Simulation summary

- 2-MnP4: r²SCAN elastic constant (C44) 112 GPa, elastic constant (C55) 157 GPa, elastic constant (C66) 127 GPa, elastic constant (C14) -13.7 GPa, elastic constant (C15) -23.8 GPa, elastic constant (C16) -12.4 GPa
- Hg2CdZnSe4 (space group P-42m): r2SCAN+rVV10 volume 27.1 Å³ per atom
- Gd2VO4(PO4) (space group I-4m2): r²SCAN energy above hull 6 meV/atom, cohesive energy 6.48 eV/atom, density 5.53 g/cm³
- MgGeO3 (space group C2/m): r²SCAN calculated band gap 3.65 eV; vs measured: MgGeO3 (Pbca): optical gap = 5.68 eV (polycrystal, 295 K, diffuse reflectance)
- CdZnS2 (space group Pmn21), (110) surface, 13.7 Å film: MS-B86bl surface electron affinity 3.77 eV
- Ag2CdSiSeTe3 (space group Aem2), Cm ordered phase, 42% dissimilar pairs: HSE06 volume 30.2 Å³ per atom
- monoclinic HfO2 (space group P21/c): HSE06 magnetic moment 0.00 μB per atom
- CsLiS (space group R-3m): RS-DDH calculated smallest direct gap 2.703 eV
- Nb4CoGa (space group P4/mcc): r²SCAN mean Bader charge (Nb) 0.59 e, mean Bader charge (Co) -1.33 e, mean Bader charge (Ga) -1.05 e
- La2FeNiGe4 (space group Amm2): r²SCAN largest spin moment within a sphere 2.42 μB
- Hf3Cu (space group Pm-3n): r²SCAN states at Fermi level with spin-orbit coupling 1.03 per eV per atom, cohesive energy with spin-orbit coupling 5.41 eV/atom
- Fr2TlRhF6 (space group Fm-3m), Pb substituting for Tl, 1 in 4: HSE06 (remark: doubtful: it includes the strain energy of another functional's geometry) substitution energy 1.48 eV
- LiO2 (space group Immm): r²SCAN electrons per atom (filled shells, O 2p) 4.2, band centre from the Fermi level (filled shells, O 2p) -4.74 eV
- NaSbTe2 (space group R-3m): r2SCAN+rVV10 density 5.36 g/cm³, energy above competing phases -30 meV/atom, cohesive energy 2.77 eV/atom; vs measured: NaSbTe2 (cubic, Fm-3m): density = 5.24 g/cm³ (calculated from lattice parameters; quenched, metastable)
- Co4PtRh3 (space group R3m): MACE-MPA-0 (machine-learned potential) bulk modulus 230 GPa
- KTbS2 (space group R-3m), at a temperature of 300 K: r2SCAN+rVV10 frequency below which heat is carried in 100 nm grains (50%) 76 cm-1, frequency below which heat is carried in 100 nm grains (90%) 139 cm-1